formula & symmetry & case & method & remark & result & experiment \\
\hline
La1 Pd1 Pt4 & Cmmm & - & DFT-PBEsol & - & lowest zone-centre optic mode frequency (negative when imaginary) 46.55 cm^-1 & - \\
CdCl$_{2}$ (cadmium chloride) & I-42d & - & DFT-HSE06 & - & theoretical lowest direct bandgap 4.344 eV & CdCl2 (R-3m): band gap 6.4 eV (single crystal, near-normal-incidence reflectance) \\
β-lead(II) oxide & - & $\mathrm{F_{O}}$ center, under the most favorable growth conditions for the defect & r2SCAN+rVV10 with HSE06 band edges & further charges may be stable & defect formation energy of the +1 charge state for E$_{F}$ at the valence band edge -1.80 eV; defect formation energy of the -1 charge state for E$_{F}$ at the valence band edge 4.03 eV & - \\
C$_{18}$H$_{16}$N$_{2}$S$_{3}$ & C2/c & - & r2SCAN+rVV10 & - & electron effective mass m$_{n}$* (density of states) 6.8 m_e; conduction-band effective DOS at 300 K 4.4e+20 cm⁻³; energy difference between the first and second conduction bands 0.00 eV; effective mass of holes 18 m_e; m$_{h}$* (DOS) 11 m_e; N$_{V}$ (300 K) 9.8e+20 cm⁻³ & - \\